Calculated properties

Crystal & Symmetry & System & Method & Remark & Result & observed \\
\hline
Ba2In4Ga3Sn & P-4m2 & - & DFT-r2SCAN & - & Fermi-level DOS projected onto Sn 5p orbitals (per eV per Sn atom) 0.20 & - \\
tetragonal AgMgZn₂ & #119 & - & PET-OMat-S (machine-learned potential) & - & wavenumber of the lowest-lying optical phonon at the Brillouin zone centre (negative if imaginary) 100.8 cm^-1 & - \\
rhombohedral Cd₃Hg₂Se₂Te₃ & #160 & - & Stillinger-Weber (force field) & - & wavenumber of the lowest-lying optical phonon at the Brillouin zone centre (negative if imaginary) 27.20 cm^-1 & - \\
orthorhombic Ba₂FeS₅Sb & #62 & absolute temperature 600 K & r2SCAN+rVV10 & - & phonon thermal conductivity along the a axis 0.83 W/(m K); κ_L,b 0.89 W/(m K); phonon thermal conductivity parallel to c 0.81 W/(m K) & - \\
cubic CuNiRhSn & #216 & - & DFT-r2SCAN & - & mean atomic volume 13.9 A^3/atom & - \\
triclinic Hf₃O₈Zr & #1 & O self-interstitial & DFT-HSE06 & - & donor level (0/+1) above E_v 0.48 eV; donor level (0/+1) below E_c 5.30 eV; transition level (−2/0) above E_v 2.33 eV; transition level (−2/0) below E_c 3.45 eV & - \\
cubic InMnPt₆ & #225 & - & DFT-r2SCAN & - & colour parameter L* 85; a* (CIELAB colour) -2; CIELAB yellow-blue coordinate b* 1; colour coordinate C* (CIELAB) 3 & - \\
monoclinic Bi₂InPt₂ & #11 & - & DFT-r2SCAN & - & reflectance at a wavelength of 450 nm 52 %; reflectance at a wavelength of 550 nm 59 %; reflectance at a wavelength of 633 nm 60 %; reflectance at a wavelength of 650 nm 61 % & - \\
amorphous HfAl2O5 & - & Ca on Hf's site, mean over sites & DFT-HSE06 & this method missed its lab check; a learned potential made the glass; only 2 of 6 sites gave a value & vertical level position in the gap measured from E_V, charge change -2 to -1 0.30 eV; vertical defect level below E_c, charge state -2 to -1 5.34 eV & - \\
orthorhombic HgLaRbSe₃ & #63 & - & r2SCAN+SOC & - & valence-band spin-splitting energy 0.00 meV; linear-in-k valence-band spin-splitting parameter 0.00 eV Å; magnitude of the conduction-band spin splitting 0.00 meV; conduction band spin splitting parameter α_c 0.00 eV Å & - \\
Ca3InP3 & Pnma & - & DFT-r2SCAN & - & splitting of the top two valence bands 0.00 eV & - \\
cubic Cu₂InMn & #225 & geometry optimized with r2SCAN & RPA & from α-Mn and fcc In & ΔH_f -0.06 eV atom⁻¹ & - \\
In6NP4As & R3 & -2% biaxial strain in the (0001) plane & GFN1-xTB (tight binding) & - & wavenumber of the lowest-lying optical phonon at the Brillouin zone centre (negative if imaginary) 38.87 cm^-1 & - \\
K3YSb2Te6 & C2/m & - & r2SCAN+rVV10 & - & main component V_zz of the EFG tensor at Y 1.42 ×10²¹ V/m²; electric field gradient asymmetry η at the yttrium nucleus 0.04; main component V_zz of the EFG tensor at Sb -1.08 ×10²¹ V/m²; electric field gradient asymmetry η at the antimony nucleus 0.02; absolute value of eQV_zz/h at the antimony nucleus 14.2 MHz; Sb NQR frequency ν_NQR (highest line) 4.26 MHz & - \\
NiP2O6 & C2/c & - & r2SCAN+U & - & theoretical density 3.46 g/cm³; decomposition energy (negative if stable) -40 meV atom⁻¹ & - \\
orthorhombic LN & #33 & - & DFT-r2SCAN & - & mean atomic volume 10.7 A^3/atom & LiNbO3 (R3c): volume 10.62 Å³/atom (diffraction) \\
monoclinic AuInSe₂ & #5 & - & DFT-HSE06 & - & computed band-gap energy 2.23 eV & - \\
CaLaIr4Si4 & P4/mmm & - & DFT-r2SCAN & - & real part of the dielectric constant at a wavelength of 633 nm 3.2; imaginary dielectric function ε_2(633 nm) 15 & - \\
orthorhombic BaCdO₄Sr₂ & #63 & - & DFT-r2SCAN & - & main component V_zz of the EFG tensor at Ba 4.22 ×10²¹ V/m²; electric field gradient asymmetry η at the barium nucleus 0.48; absolute value of eQV_zz/h at the barium nucleus 24.1 MHz; Ba NQR frequency ν_NQR (highest line) 12.5 MHz; main component V_zz of the EFG tensor at Sr 4.19 ×10²¹ V/m²; electric field gradient asymmetry η at the strontium nucleus 0.17 & - \\
hexagonal BiGaMg₁₄ & #187 & - & DFT-r2SCAN & - & DOS at the Fermi level (SOC included) 0.35 per eV per atom & - \\
titanium aluminide (001) deposited on Mg₃Nb₆O₁₁(011̄2) & - & - & r2SCAN+rVV10 with HSE06 band edges & this method failed a lab check: a barrier's change between two metals on one substrate & Φ_Bn 0.41 eV; Φ_Bp 0.77 eV & - \\
C26H28CoN2O10 & P-1 & - & r2SCAN+rVV10 & - & valence-band separation E_v1 − E_v2 within the VBM spin channel 0.08 eV; ΔE to VB top of opposite spin 0.29 eV & - \\
tetragonal H₇Mg₂Sm & #92 & - & DFT-r2SCAN & - & elastic shear modulus 48.0 GPa; E-modulus 117 GPa; ν 0.22; theoretical density 3.81 g/cm³; bulk modulus under hydrostatic loading 70.1 GPa; universal anisotropy factor A_U 0.19 & - \\
tetragonal Co₂Fe & #123 & - & DFT-r2SCAN & - & real part of the dielectric constant at a wavelength of 633 nm -1.2; imaginary dielectric function ε_2(633 nm) 16 & - \\
P42/mnm TiO2(110) on I41/amd ScVO4(101), fit 3 & - & - & r2SCAN+rVV10 & - & separation work 0.745 J/m2; shortest interatomic distance across the interface 1.91 Å; interface dipole 0.745 eV & - \\
monoclinic C₁₀H₆Br₂Cl₂CuF₂N₂ & #14 & - & r2SCAN+rVV10 & - & convex hull distance ΔE_hull 288 meV atom⁻¹; cohesion energy 4.72 eV atom⁻¹; theoretical density 2.44 g/cm³ & - \\
trigonal FHf₄In₂N₈Na₃ & #156 & (112̄0)-oriented surface & DFT-r2SCAN & - & surface energy per unit area 2.07 J/m2 & - \\
α-Hf(HPO₄)₂·H₂O & - & - & r2SCAN+rVV10 & - & main component V_zz of the EFG tensor at Hf -1.71 ×10²¹ V/m²; electric field gradient asymmetry η at the hafnium nucleus 0.71; absolute value of eQV_zz/h at the hafnium nucleus 139 MHz; Hf NQR frequency ν_NQR (highest line) 28.2 MHz & - \\
orthorhombic tantalum monoboride & #63 & - & DFT-r2SCAN & - & thermal pressure slope ∂P_th/∂T along a at room temperature 4.2 MPa/K; thermal pressure coefficient along the b axis at room temperature 4.5 MPa/K; temperature derivative of thermal pressure in the c direction at room temperature 4.2 MPa/K & - \\
cubic boron nitride & #216 & complex of S on the N site and C on the B site & DFT-HSE06 & C_B–S_N(-2) can rearrange into a lower defect; C_B–S_N(-2) has rearranged away from the named sites; C_B–S_N can rearrange into a lower defect & metastable double acceptor level (−2/−1) above E_v 5.36 eV; metastable double acceptor level (−2/−1) below E_c 0.43 eV & - \\
RbYb(SO4)2 & P2/c & - & r2SCAN shifted to the HSE06 gap & - & long-wavelength index of refraction 1.58; clamped-ion dielectric permittivity ε(∞) 2.50; index of refraction n for 589 nm light 1.59; Δn(λ → ∞) 0.055; Δn at 589 nm 0.060; Abbe no. 64 & - \\
Co2Pd4As3 & Amm2 & - & DFT-r2SCAN & - & colour parameter L* 78; a* (CIELAB colour) -1; CIELAB yellow-blue coordinate b* 1; colour coordinate C* (CIELAB) 2 & - \\